Calculated properties

r2SCAN+rVV10 predicts that the (110) surface of GaAl3Sb4 (P-43m) has a surface ionization potential (semilocal DFT) of 4.98 eV and a semilocal electron affinity χ = E_vac − E_C of 4.22 eV.

r2SCAN+rVV10 gives AlRbSb2 (Cm) a formation energy per atom of -0.39 eV/atom.

Experiment gives ZnSe (F-43m) a volume of 22.76 Å³/atom (diffraction). DFT-LDA gives zinc blende ZnSe (F-43m) a volume of 21.6 Å3/atom.

linear response in PBEsol predicts that RuSc2Tc3 (R-3m) has a total EPC strength of 0.89.

r²SCAN gives lithium orthothiophosphate (P6_3mc) a formation energy per atom of -1.05 eV/atom.

GGA-PBEsol gives GeSiW (Fdd2) a bulk modulus K of 209 GPa.

r2SCAN+D4 gives S2O3F2 (P1) a net magnetic moment μ of 0.00 μ_B/atom.

As measured, unstrained ScAl3 (L1_2, Pm-3m) has a Poisson's ratio of 0.22 (298 K). PW91 gives ScAl3 (Pm-3m) (on the lattice of RhAl3) a Poisson's ratio (Hill) of 0.219, a v_L (polycrystal) of 9.312 km s⁻¹, an aggregate shear-wave velocity V_S of 5.584 km s⁻¹ and a Debye temperature derived from elastic moduli of 752.0 K.

GGA-PBE predicts that Al2AsInSb2(010) (Cm) (film 4.4 angstroms in thickness) has a surface energy of 0.40 J m-2.

r²SCAN predicts that LiEr2Pd6 (Fm-3m) (remark: 4f moments left out) has a net magnetic moment μ of 0.00 μ_B/atom.

r2SCAN+U predicts that MnNaNi2O6 (C2) has a maximum atomic magnetic moment μ_max of 2.59 Bohr magnetons, a net magnetization of 0.00 T and an energy of the lowest non-ferromagnetic order relative to the ferromagnetic state of -13 meV per magnetic atom.

Experiment gives AlSb (F-43m) at ambient pressure a smallest direct gap of 2.3 eV (300 K). GGA-PBE gives AlSb (F-43m) (at 2 GPa) a calculated minimum direct energy gap of 1.591 eV.

GGA-PBEsol gives La3PtCd5 (P-62m) a theoretical density of 8.67 g/cc and a N(E_F) of 0.88 per eV per atom.

GGA-PBE predicts that Mn2TiSi (Fm-3m) has a maximum atomic magnetic moment μ_max of 1.14 Bohr magnetons, a net magnetization of 0.48 T, a magnitude of the spin polarisation P at the Fermi energy of 94 % and an energy of the lowest non-ferromagnetic order relative to the ferromagnetic state of 43 meV per magnetic atom.

r²SCAN predicts that tetragonal AuCl3Cs perovskite (I4/mmm) has a high-frequency dielectric constant of 9.71.

r2SCAN+rVV10 predicts that AgAl2LiS4 (P2_1) has a theoretical density of 3.03 g/cc and a cohesive energy of 4.26 eV/atom.

GGA-PBEsol predicts that ScWTcOs (F-43m) has a phonon contribution to the resistivity at T = 300 K along the best-conducting axis, including spin-orbit effects of 9.89 uOhm cm, a ratio of the largest to the smallest principal resistivity with spin-orbit coupling (SOC) of 1, an electrical resistivity due to phonon scattering at 77 K in the Ziman approximation, with spin-orbit interaction of 1.24 uOhm cm, a phonon-limited temperature coefficient of resistivity α (300 K, SOC included) of 0.376 % per K, a Drude relaxation time at 300 K with spin-orbit coupling of 45.5 fs and a PBEsol+SOC intraband plasma frequency of 3.30 eV.

r²SCAN gives PbLu2F8 (C2/m) a theoretical density of 8.27 g/cc and a cohesive energy of 5.58 eV/atom.

WC predicts that 2H-GeSi has a calculated minimum direct energy gap of 0.399 eV.

r²SCAN gives RuSiV (F-43m) a formation energy per atom of -0.30 eV/atom.

PET-OMat-S (machine-learned potential) predicts that fluorite-type AuGa2 (-1.5% isotropic strain within the (001) plane) has a total energy per atom referenced to zero strain of 1.527 meV atom⁻¹ and an average in-plane stress (tensile positive) of -0.610 GPa.

r²SCAN gives Ge7Mg6Ni16 (Fm-3m) a formation energy per atom of -0.36 eV/atom.

r2SCAN+rVV10 predicts that lutetium(III) chloride (Fm-3m) has a calculated band gap E_g of 2.76 eV.

Measurements on Cs (Im-3m) find a cohesive energy of 18.7 kcal/mol. Measurements on Cs (bcc, Im-3m) find a density of 1.873 g/cm³ (293 K). r²SCAN predicts that fcc cesium has a theoretical density of 1.77 g/cc, a decomposition energy (negative if stable) of 2 meV atom⁻¹ and a cohesive energy of 0.68 eV/atom.